Computed values

Crystal, Method, Plasma energy in r2SCAN [eV], experiment
delta-HfN, "the bands' velocities (r2SCAN, with PBEsol's spin-orbit correction)", 9.17, "HfN (Fm-3m): plasma energy = 8.01 eV (film, 295 K, Drude-Lorentz fit to published optical spectra)"